{"compound": "crystalline Ir3Ta on amorphous HfO2 with 2 O/nm² between them", "method": "DFT (r2SCAN)", "remark": "a learned potential made the glass", "vacuum work function of the separated metal slab [eV]": 5.186, "work of adhesion Wad for rigid separation [J m⁻²]": 2.935}
{"compound": "alpha-gallium nitride", "system": "Pd_i", "method": "hybrid DFT (HSE06)", "remark": "further charges may be stable", "emission linewidth at 300 K for electron capture by the +1 charge state [eV]": 0.59}
{"compound": "LiEuPSe4", "space_group": "Ama2", "method": "hybrid DFT (HSE06)", "calculated Eg (direct) [eV]": 1.37, "experiment": "optical gap 2.0 eV (at an unstated temperature)"}
{"compound": "MgPb5SSe5", "space_group": "P2/m", "system": "+1.5% biaxial strain in the (001) plane", "method": "DFT (r2SCAN)", "lowest zone-center optical phonon frequency (negative if imaginary) [cm⁻¹]": 15.05}